Simulation summary

r²SCAN run on V6MoAl intermetallic (Amm2, #38) finished: formation energy = -0.13 eV/atom
r²SCAN run on Y5Sc4 (Fmmm) finished: formation energy = 0.10 eV/atom
r²SCAN run on TiIr2Al5 intermetallic (I4/mmm, #139) finished: formation energy = -0.72 eV/atom
r²SCAN run on HfZrAl4 intermetallic (F-43m, #216) finished: formation energy = -0.56 eV/atom
PBEsol run on Pd5PtSn2 (I4/mmm) finished: formation energy = -0.53 eV/atom
r²SCAN run on Sr3Ag2In3 intermetallic (Cmcm, #63) finished: formation energy = -0.45 eV/atom
LDA run on hafnium niobium molybdenum nitride HfNb4MoN6 (R3, #146) (remark: doubtful: it includes the strain energy of another functional's geometry) finished: formation energy = -1.72 eV/atom
r2SCAN+rVV10 run on Tl4Se2S (Cmcm, #63) finished: formation energy = -0.35 eV/atom
r²SCAN run on ScAg8 intermetallic (I4/mmm, #139) finished: formation energy = -0.05 eV/atom
r²SCAN run on V4W5Mo4 intermetallic (C2/m, #12) finished: formation energy = -0.08 eV/atom
r²SCAN run on lithium plutonium oxide Li6PuO6 (R-3m, #166) finished: formation energy = -2.35 eV/atom
MACE-MPA-0 (machine-learned potential) run on WMo2Mn (F-43m) finished: formation energy = 0.09 eV/atom
revTPSS run on Sr2IrNi (R3m) (remark: doubtful: it includes the strain energy of another functional's geometry) finished: formation energy = -0.06 eV/atom
r²SCAN run on Rh3Zn2Ge (Cmmm) finished: formation energy = -0.56 eV/atom
MS2 run on ScGa2N3 (Imm2) (remark: doubtful: it includes the strain energy of another functional's geometry) finished: formation energy = -0.87 eV/atom
r²SCAN run on La2YAu2 intermetallic (P4/mbm, #127) finished: formation energy = -0.72 eV/atom
r2SCAN+D3(BJ) run on calcium zinc sulfide CaZn3S4 (Amm2, #38) (remark: doubtful: it includes the strain energy of another functional's geometry) finished: formation energy = -1.23 eV/atom
r²SCAN run on Nb1.5V1.5B4 (Immm, #71), configurationally random alloy finished: formation energy = -0.81 eV/atom
HSE06 run on sodium beryllium zinc phosphide NaBe2Zn2P3 (R3m, #160), R3m ordering, 50% unlike pairs finished: formation energy = -0.31 eV/atom
r2SCAN+rVV10 run on C21H14IN (P-1, #2) finished: formation energy = 0.08 eV/atom
r²SCAN run on NaTa6C6F2 (P-4m2, #115) finished: formation energy = -1.16 eV/atom
r2SCAN+rVV10 run on AgIn5Te8 (P-42m) finished: formation energy = -0.40 eV/atom [observed: formation enthalpy = -507 kJ/mol (at 298 K, by electromotive force measurements)]
rev-vdW-DF2 run on Ge2SnS2Se4 (P3m1, #156) finished: formation energy = -0.23 eV/atom
PBEsol run on CoAl2SO8 (Cmmm, #65) finished: formation energy = -1.82 eV/atom